Calculated properties

Na$_{4}$H$_{3}$Cl in #221 was studied in DFT (PBE), where its theoretical bandgap equals 3.35 eV.
When unstrained ZnS (2H, P63mc) is measured, the band gap is 3.91 eV (2 K, gap at Gamma). Within PBE0@PBE, wurtzite zinc sulfide ((0001) in-plane biaxial strain of +1.5%) is found to have a theoretical bandgap of 4.13 eV.
Within HSE06 hybrid DFT, HgAgTlTe$_{2}$ in #62 is found to have a theoretical bandgap of 0.88 eV.
As measured, IrSrO3 (Pnma) has a band gap of 0 eV (a metal, no gap). cubic perovskite IrSrO$_{3}$ in #221 was studied in r2SCAN meta-GGA, where its theoretical bandgap equals 0.00 eV.
Rb$_{3}$TeO$_{4}$F in #215 was studied in HSE06 hybrid DFT, where its theoretical bandgap equals 5.10 eV.
Sc3TiN4 in Pm-3m was studied in DFT-LDA, where its theoretical bandgap equals 0.00 eV.
Measurements on NaF (NaCl structure, Fm-3m) at ambient pressure find a band gap of 11.6 eV. Within GW (G₀W₀@PBEsol), B1 sodium fluoride (at p = 4.5 GPa) is found to have a theoretical bandgap of 11.14 eV.
As measured, unstrained Ni2CaAs2 (I4/mmm) has a band gap of 0 eV (a metal, no gap). Ni$_{2}$CaAs$_{2}$ in #139 (lattice parameters set to BaNi$_{2}$As$_{2}$ values) was studied in DFT (PBEsol), where its theoretical bandgap equals 0.00 eV.
Au$_{3}$NaS$_{2}$ in #166 was studied in HSE06 hybrid DFT, where its theoretical bandgap equals 3.36 eV.
In the lab, unstrained BaS (NaCl type, Fm-3m) shows a band gap of 3.81 eV (single crystal, 2 K, indirect, X conduction band to Gamma valence band). Within r2SCAN meta-GGA, rock-salt BaS in Fm-3m (-1% biaxial strain in the (001) plane) is found to have a theoretical bandgap of 2.54 eV.
ZnPb$_{2}$O$_{2}$I$_{2}$ in #12 was studied in DD-r²SCANH with spin-orbit coupling, where its theoretical bandgap equals 3.21 eV.
Experimentally, Li2O (Fm-3m) has a band gap of 8.0 eV. Within HSE06 hybrid DFT, α-lithium oxide is found to have a theoretical bandgap of 6.60 eV.
TiCuLaO$_{4}$ in #67 was studied in HSE06 hybrid DFT, where its theoretical bandgap equals 2.08 eV.
CaLi$_{2}$Na$_{2}$P$_{2}$ in #166 was studied in HSE06 hybrid DFT, where its theoretical bandgap equals 1.92 eV.
Experimentally, ZnO (F-43m) has a band gap of 3.27 eV (zinc blende). zinc oxide in #216 was studied in GW (G₀W₀@PBE), where its theoretical bandgap equals 1.80 eV.
Within HSE06 hybrid DFT, Yb$_{2}$LaNaO$_{4}$ in #139 is found to have a theoretical bandgap of 1.19 eV.